Simulation summary

Bi<sub>3</sub>Fe<sub>2</sub> [R-3c, no. 167] by r²SCAN → energy of formation 0.32 eV per atom
CdHf<sub>4</sub>Mg<sub>3</sub>Pt<sub>6</sub> [Pm, no. 6] by rVV10 → energy of formation -0.79 eV per atom
AlCuS<sub>4</sub>Sn [Imma, no. 74] by r2SCAN+rVV10 → energy of formation -0.79 eV per atom
Au<sub>2</sub>Cu<sub>4</sub>Ni [I4/mmm, no. 139] by r²SCAN → energy of formation 0.06 eV per atom
I<sub>6</sub>K<sub>2</sub>LiSb [R3, no. 146] by r2SCAN+rVV10 → energy of formation -1.07 eV per atom
BiCl<sub>6</sub>NaZn [P-31c, no. 163] by r2SCAN+rVV10 → energy of formation -1.49 eV per atom
Au<sub>2</sub>InSn [Pmmn, no. 59] by r²SCAN → energy of formation -0.21 eV per atom
PdCo3GeSi3 [R3] by HSE (remark: doubtful: it includes the strain energy of another functional's geometry) → energy of formation -0.23 eV per atom
Ca<sub>2</sub>PbTe<sub>3</sub> [P4/nmm, no. 129] by r2SCAN+rVV10 → energy of formation -1.44 eV per atom
GeInTe<sub>3</sub> [P2<sub>1</sub>/m, no. 11] by MACE-MPA-0 (machine-learned potential) (remark: doubtful: it relaxed to a cell whose proportions differ from the given one's by over 8%) → energy of formation -0.17 eV per atom
LiNaSe<sub>4</sub>SiZn [Pc, no. 7] by PBEsol+D3(BJ) → energy of formation -0.74 eV per atom
Mo<sub>3</sub>Se<sub>3</sub>Tl [P6<sub>3</sub>/m, no. 176] by r²SCAN → energy of formation -0.59 eV per atom
Bi<sub>2</sub>S<sub>0.75</sub>Se<sub>2.25</sub> [Pnma, no. 62], random alloy by r2SCAN+rVV10 → energy of formation -0.43 eV per atom
VNb2Mn3 [I4/mmm] by r²SCAN → energy of formation 0.00 eV per atom
GeH<sub>6</sub>K<sub>2</sub> [Fm-3m, no. 225] by r²SCAN → energy of formation -0.08 eV per atom
KO<sub>2</sub>Rb<sub>3</sub> [P-4m2, no. 115] by HSE → energy of formation -0.90 eV per atom
Ca<sub>7</sub>Ge<sub>16</sub>O<sub>40</sub>Sn [C2, no. 5] by HSE → energy of formation -2.06 eV per atom
brannerite-type MgO<sub>6</sub>V<sub>2</sub> [C2/m, no. 12] by r²SCAN → energy of formation -2.66 eV per atom [lab value: formation enthalpy = -2200 kJ/mol (298 K, Kubaschewski's thermochemical tables)]
Ta5TiC3 [P3m1] by MACE-MPA-0 (machine-learned potential) → energy of formation -0.64 eV per atom
CuIn<sub>3</sub>K<sub>2</sub>Se<sub>6</sub> [C2/c, no. 15] by HSE → energy of formation -0.90 eV per atom
CN<sub>4</sub>Zr<sub>2</sub> [P2<sub>1</sub>/c, no. 14] by r²SCAN → energy of formation -1.19 eV per atom
AgBr<sub>6</sub>Rb<sub>2</sub>Ru [C2/m, no. 12] by r2SCAN+rVV10 → energy of formation -1.05 eV per atom
PuOs2 [P63/mmc] by r²SCAN → energy of formation -0.20 eV per atom
Mn<sub>6</sub>TaTi [Pmm2, no. 25] by r²SCAN → energy of formation -0.01 eV per atom